Within r²SCAN, tetragonal Pb2MoO5 (P4mm, tetragonal) is found to have a volume of 18.4 Å³ per atom. As measured, Pb2MoO5 (C2/m) has a volume of 17.19 Å³/atom (293 K, diffraction).
Cs3SbS2F4 (Cm) was studied in r2SCAN+rVV10, where its volume equals 27.5 Å³ per atom.
Within r2SCAN+rVV10, orthorhombic Li5PO (Cmc21, orthorhombic) is found to have a density of 1.69 g/cm³, an energy above competing phases of 39 meV/atom and a cohesive energy of 3.34 eV/atom.
B2 CoAl (Pm-3m, cubic) (+0.75% uniaxial strain along [110]) was studied in r²SCAN, where its volume equals 11.3 Å³ per atom.